Computed values

formula  symmetry  theory  result  observed
Pb<sub>2</sub>BrF<sub>3</sub>  C2/m, no. 12  HSE06  calculated min. direct gap 4.63 eV  -
spinel MgV<sub>2</sub>O<sub>4</sub>  Fd-3m, no. 227  r²SCAN+rVV10  maximum atomic magnetic moment μ<sub>max</sub> 1.44 μ_B; J<sub>s</sub> 0.00 T  ordered moment 0.47 μB (for V, the component along c, at a low temperature, by neutron diffraction, on a single crystal)